Simulation summary

HSE06 predicts that nitrogen on the oxygen site (N_{O}) in Ruddlesden–Popper Nd₂Ti₂O₅S₂ (Wyckoff position 8g (0, 0.5, 0.1)) (remark: 4f levels left out) has a charge-state transition level (-/0) referenced to the VBM of 0.00 eV and a charge-state transition level (-/0) under the CBM of 2.03 eV.
r2SCAN predicts that LiY4Ru3 [P4/mmm] has a mean atomic volume of 20.3 Å³ per atom.
HSE06 + SOC gives In2SnS [I-42d] an undoped Seebeck coefficient at 300 K of -328 μV/K, an undoped Seebeck coefficient at 600 K of -162 μV/K and an undoped Seebeck coefficient at 900 K of -123 μV/K.
RPA+ on HSE06's orbitals predicts that Cuᵢ diffusion in diamond-cubic Si (q = +1) has a three-dimensional diffusion barrier of 0.14 eV.
HSE06 + SOC gives electrons in In3GeO6 [Cmc21] a thermoelectric power at 600 K and a carrier density of 1e+18 cm⁻³ of -2 μV/K, a thermoelectric power at 600 K and a carrier density of 1e+19 cm⁻³ of -2 μV/K, a thermoelectric power at 600 K and a carrier density of 1e+20 cm⁻³ of -2 μV/K and a thermoelectric power at 600 K and a carrier density of 1e+21 cm⁻³ of 0 μV/K.
optB86b-vdW gives As₂TeS₂ [Cc] a ΔEf of -0.05 eV/atom.
r2SCAN gives TaGa₂Al [I4̄m2] an average Bader volume of Ta of 17.9 Å3, an average Bader volume of Ga of 17.0 Å3 and an average Bader volume of Al of 10.4 Å3.
r2SCAN gives V2Ru3In [P4/mmm] a plasma frequency of 3.28 eV, a square root of the mean-square Fermi velocity of 2.82 ×10⁵ m/s, a ρ0 × λ of 14.9 ×10⁻¹⁶ Ω m², an ωp,min of 1.49 eV, a Drude plasma energy (maximum over directions) of 3.87 eV and a resistivity × MFP along the best axis of 11.1 ×10⁻¹⁶ Ω m².
r2SCAN gives a-Ti₁₇.₂La₉.₆Ge₄.₅Ta₃.₁O₆₅.₆ (remark: a learned potential made the glass) an ε(0) of 22.272.
r2SCAN predicts that Fe₉Co₇ [Pm3̄m] has a Fe phonon band center of 238 cm⁻¹ and a Co phonon band center of 232 cm⁻¹.
r2SCAN predicts that Pr₃GdAl₄O₁₂ [R32] has a 300 K effective density of valence-band states NV of 3.2e+20 per cm³, an energy offset ΔE to the next same-spin valence band of 0.09 eV and an absolute VBM↑–VBM↓ separation of 0.01 eV.
r²SCAN+rVV10 predicts that As₂S₅ [C2/c] has an energy above the convex hull of 67 meV/atom, an energy of cohesion of 3.13 eV/atom and a theoretical density of 2.92 g/cm³.
r2SCAN predicts that CaSeO4 [I41/a] has an electron effective mass for density of states calculations of 0.56 m0, an effective density of states in the conduction band at 300 K of 1.1e+19 per cm³, a gap to the next-higher conduction band of 1.62 eV, a hole mass of 7.6 m0, a mh* (DOS) of 18 m0 and a 300 K effective density of valence-band states NV of 1.9e+21 per cm³.
r2SCAN gives CrAl8 [I4/mmm] a theoretical density of 3.16 g/cm³.
r2SCAN gives Co₃Pt [Pmmn] a bulk resistivity times mean free path along the axis where the product is largest of 12.9 ×10⁻¹⁶ Ω m² and a current spin polarization of 66 %.
r²SCAN with HSE06 band edges gives the RuZn₃/InAs (100) metal-semiconductor junction (remark: this method failed its lab check) an Ec − EF at the interface of -0.43 eV and an EF − Ev at the interface of 0.68 eV.
r2SCAN predicts that Mn₅B₆ [Cmmm] has a phonon cutoff frequency of 899 cm⁻¹, a phonon band centre of 447 cm⁻¹, a ΘD from the first moment of the phonon DOS of 857 K, a largest frequency gap in the phonon band structure of 90 cm⁻¹, an energy of zero-point lattice vibrations of 83.1 meV/atom and a specific heat cv at 298 K of 0.552 J/g·K.
r2SCAN predicts that Ba₂CaAuO₆ [Fm3̄m] has a barium 5p occupation number per atom of 5.9, a centroid of the occupied Ba 5p PDOS (EF = 0) of -10.56 eV, a gold 5d occupation number per atom of 7.9, a centroid of the occupied Au 5d PDOS (EF = 0) of -5.76 eV, an oxygen 2p occupation number per atom of 5.1 and a centroid of the occupied O 2p PDOS (EF = 0) of -1.61 eV.
revTPSS gives Mo₄SSe₃Te₄ [Cm] (strained +3.6% in shear between [010] and [100]) a directionally averaged hole effective mass (harmonic mean) of 1.722 m0.
r²SCAN with HSE06 band edges predicts that holmium on the barium site (Ho_{Ba}) in BaTi₂F₁₀ [C2/c] (remark: further charges may be stable) has a number of unpaired non-4f electrons (q = +1) of 0.00 and a number of unpaired non-4f electrons (q = 0) of 1.
r2SCAN predicts that LaMgZn [P6̄m2] has a La 5d partial density of states at the Fermi level per eV per La atom of 1.34, a La 4f partial density of states at the Fermi level per eV per La atom of 0.14 and a Zn 3d partial density of states at the Fermi level per eV per Zn atom of 0.009.
r2SCAN gives HfPd₁₂In₃ [P4/mmm] a plasma frequency of 3.55 eV, a square root of the mean-square Fermi velocity of 3.63 ×10⁵ m/s, a ρ0 × λ of 16.9 ×10⁻¹⁶ Ω m², an ωp,min of 2.20 eV, a Drude plasma energy (maximum over directions) of 4.06 eV and a resistivity × MFP along the best axis of 13.8 ×10⁻¹⁶ Ω m².
r²SCAN with HSE06 band edges predicts that the V₃Sn/Ge (110) metal-semiconductor junction (remark: this method failed its lab check) has an Ec − EF at the interface of 0.60 eV and an EF − Ev at the interface of 0.06 eV.
evGW0 gives TiSn₂O₄ [P4₂/mbc] a theoretical bandgap energy of 2.66 eV. In the lab, it shows an optical gap of 1.5 eV (roughly, the onset of the photovoltage, at an unstated temperature, by surface photovoltage spectroscopy, on a powder).
r2SCAN gives SrGaAlS₄ [P4/nbm] (at a temperature of 300 K) a 50% thermal conductivity accumulation frequency at 100 nm grain size of 92 cm⁻¹ and a 90% thermal conductivity accumulation frequency at 100 nm grain size of 208 cm⁻¹.
r2SCAN gives La₂Pd₂Al₃ [C2/m] a C11 of 110 GPa, a C12 of 68.3 GPa, a C13 of 55.1 GPa, a C22 of 145 GPa, a C23 of 62.9 GPa and a C33 of 132 GPa.
r²SCAN+rVV10 with HSE06 band edges predicts that lithium on the cadmium site (Li_{Cd}) in ordered Cd₀.₈Zn₀.₂Te [R3m] (3a site (0, 0, 0.4), most favorable growth conditions for the defect) (remark: further charges may be stable) has a defect formation energy E^f for a mid-gap Fermi level of 0.10 eV.
r²SCAN+rVV10 gives K₃Sm₃NpS₈ [R3̄m] an energy offset ΔE to the next same-spin valence band of 0.03 eV.
r²SCAN+rVV10 with HSE06 band edges predicts that R-3m B6P(10-11) on P21/m HfS3(001) has a valence band offset ΔEv (positive if lower in HfS₃) of -0.905 eV and a conduction band offset ΔEc (positive if lower in HfS₃) of 0.360 eV.
r2SCAN predicts that Mn₃Fe₂ [R3̄m] has an EFG tensor eigenvalue Vzz for Fe of 0.23 ×10²¹ V/m² and a quadrupole asymmetry parameter for iron of 0.00.
r2SCAN gives AgIrF₅ [C2/c] a C11 of 62.2 GPa, a C12 of 11.2 GPa, a C13 of 32.0 GPa, a C22 of 59.5 GPa, a C23 of -1.7 GPa and a C33 of 87.6 GPa.
r2SCAN gives La₅Cu₄AuAl₁₅ [I4mm] a plasma frequency of 4.03 eV, a square root of the mean-square Fermi velocity of 6.80 ×10⁵ m/s, a ρ0 × λ of 22.4 ×10⁻¹⁶ Ω m², an ωp,min of 3.41 eV, a Drude plasma energy (maximum over directions) of 4.30 eV and a resistivity × MFP along the best axis of 19.8 ×10⁻¹⁶ Ω m².